Simulation summary

We ran PBEsol on CaAl2Si2-type BaMg₂As₂ (P3̄m1, no. 164) and found that its frequency of the lowest Γ-point optical mode (negative values denote imaginary frequencies) is 91.49 cm-1, its mean κ_lat (T = 300 K) is 5.694 W/m-K, its κ_L (⊥ c, 300 K) is 6.061 W/m-K, its c-axis lattice thermal conductivity at room temperature is 4.961 W/m-K and its average lattice thermal conductivity of the isotopically pure crystal at room temperature is 5.764 W/m-K.
When CdIn₂ (Fm3̄m, no. 225) is calculated with PBEsol, the frequency of the lowest Γ-point optical mode (negative values denote imaginary frequencies) is 89.11 cm-1.
We ran PBEsol on GaAl₂P₂Sb (I4̄m2, no. 119) and found that its frequency of the lowest Γ-point optical mode (negative values denote imaginary frequencies) is 70.50 cm-1.
We ran PET-MAD-S 1.6 (machine-learned potential) on Ag2CuIn (I-4m2) and found that its frequency of the lowest Γ-point optical mode (negative values denote imaginary frequencies) is 94.91 cm-1.
We ran PBEsol on ScAlN₂ (R3̄m, no. 166) (shear strain of +2.25% between the [0001] and [112̄0] directions) and found that its frequency of the lowest Γ-point optical mode (negative values denote imaginary frequencies) is 210.5 cm-1, its ε_∞ (isotropic average) is 8.051 and its n_avg (long-wavelength limit, mean over directions) is 2.837.
When NbVB (P3m1, no. 156) is calculated with PET-OMAD-S (machine-learned potential), the frequency of the lowest Γ-point optical mode (negative values denote imaginary frequencies) is 227.2 cm-1.
Measurements on unstrained B (phase not stated) find a thermal conductivity of 28.6 W/(m K) (polycrystal, 293 K). Measurements on unstrained B (rhombic) find a thermal conductivity of 27.4 W/(m K) (298 K). Measurements on unstrained B (β-B, R-3m) find a thermal conductivity of 27 W/(m K). When alpha-B (R-3m) (-1% biaxial strain in the (0001) plane) is calculated with PBEsol, the frequency of the lowest Γ-point optical mode (negative values denote imaginary frequencies) is 488.4 cm-1, the mean κ_lat (T = 300 K) is 122.1 W/m-K, the κ_L (⊥ c, 300 K) is 96.80 W/m-K, the c-axis lattice thermal conductivity at room temperature is 172.8 W/m-K and the average lattice thermal conductivity of the isotopically pure crystal at room temperature is 143.3 W/m-K.
When Nb₃Al₈ (C2/m, no. 12) is calculated with PET-OMat-S (machine-learned potential), the frequency of the lowest Γ-point optical mode (negative values denote imaginary frequencies) is 124.9 cm-1.
When layered LiRhO₂ (+0.8% axial strain in the [112̄0] direction) is calculated with PBEsol, the frequency of the lowest Γ-point optical mode (negative values denote imaginary frequencies) is 130.1 cm-1.
Measurements on LiGaO2 (Pna21) find a thermal conductivity of 17 W/(m K) (single crystal, 295 K, 3-omega). When lithium metagallate (LiGaO₂) (I4₁/amd, no. 141) is calculated with PBEsol, the frequency of the lowest Γ-point optical mode (negative values denote imaginary frequencies) is 172.9 cm-1, the mean κ_lat (T = 300 K) is 8.859 W/m-K, the κ_L (⊥ c, 300 K) is 9.087 W/m-K, the c-axis lattice thermal conductivity at room temperature is 8.403 W/m-K and the average lattice thermal conductivity of the isotopically pure crystal at room temperature is 8.895 W/m-K.
We ran PET-OMat-S (machine-learned potential) on B2 RuAl (Pm-3m) (+3% shear strain between [110] and [001]) and found that its frequency of the lowest Γ-point optical mode (negative values denote imaginary frequencies) is 284.8 cm-1.
We ran r2SCAN on Mo₃Al (Pm3̄m, no. 221) and found that its frequency of the lowest Γ-point optical mode (negative values denote imaginary frequencies) is 153.7 cm-1.
We ran PBEsol on VZrCSi (P4/mmm, no. 123) and found that its frequency of the lowest Γ-point optical mode (negative values denote imaginary frequencies) is -209.1 cm-1.
When MgZn₂S₂Se (I4̄m2, no. 119) is calculated with PBEsol, the frequency of the lowest Γ-point optical mode (negative values denote imaginary frequencies) is 74.65 cm-1, the ε_∞ (isotropic average) is 5.705, the mean κ_lat (T = 300 K) is 12.20 W/m-K, the κ_L (⊥ c, 300 K) is 13.65 W/m-K, the average lattice thermal conductivity of the isotopically pure crystal at room temperature is 12.59 W/m-K and the n_avg (long-wavelength limit, mean over directions) is 2.389.
When Al0.5Ga0.5As (alloy, F-43m) is measured, the thermal conductivity is 11 W/(m K) (alloy). We ran PET-OMat-S (machine-learned potential) on CuAu-I GaAlAs₂ and found that its frequency of the lowest Γ-point optical mode (negative values denote imaginary frequencies) is 84.23 cm-1, its mean κ_lat (T = 300 K) is 34.60 W/m-K, its κ_L (⊥ c, 300 K) is 35.75 W/m-K, its c-axis lattice thermal conductivity at room temperature is 32.28 W/m-K and its average lattice thermal conductivity of the isotopically pure crystal at room temperature is 35.12 W/m-K.
When Zr₂TaNbN₄ (P6̄m2, no. 187) is calculated with MACE-MPA-0 (machine-learned potential), the frequency of the lowest Γ-point optical mode (negative values denote imaginary frequencies) is 98.40 cm-1.
We ran r2SCAN on D022 vanadium trialuminide (-0.8% axial strain in the [110] direction) and found that its frequency of the lowest Γ-point optical mode (negative values denote imaginary frequencies) is 230.1 cm-1.
When InGaAs₂ (P3m1, no. 156) is calculated with PET-OMat-S (machine-learned potential), the frequency of the lowest Γ-point optical mode (negative values denote imaginary frequencies) is 42.78 cm-1.
When AlBP2 (P-4m2) is calculated with PET-OMat-S (machine-learned potential), the frequency of the lowest Γ-point optical mode (negative values denote imaginary frequencies) is 203.9 cm-1.
We ran PET-OMat-S (machine-learned potential) on CsCl-type LiAg (Pm-3m) (-1% biaxial strain in the (110) plane) and found that its frequency of the lowest Γ-point optical mode (negative values denote imaginary frequencies) is 304.2 cm-1.
When CaMg₂As₂ (P3̄m1, no. 164) is calculated with PBEsol, the frequency of the lowest Γ-point optical mode (negative values denote imaginary frequencies) is 110.7 cm-1, the mean κ_lat (T = 300 K) is 5.814 W/m-K, the κ_L (⊥ c, 300 K) is 6.064 W/m-K, the c-axis lattice thermal conductivity at room temperature is 5.312 W/m-K and the average lattice thermal conductivity of the isotopically pure crystal at room temperature is 5.879 W/m-K.
We ran PBEsol on NaNSe₃ (R3̄c, no. 167) and found that its frequency of the lowest Γ-point optical mode (negative values denote imaginary frequencies) is -76.82 cm-1.
When Cd₃MgCo₂O₆ (P31m, no. 157) is calculated with PET-OMat-S (machine-learned potential) (remark: not the ground state), the frequency of the lowest Γ-point optical mode (negative values denote imaginary frequencies) is 75.33 cm-1.
When TiSiC₂ (P3m1, no. 156) is calculated with PBEsol, the frequency of the lowest Γ-point optical mode (negative values denote imaginary frequencies) is 200.9 cm-1.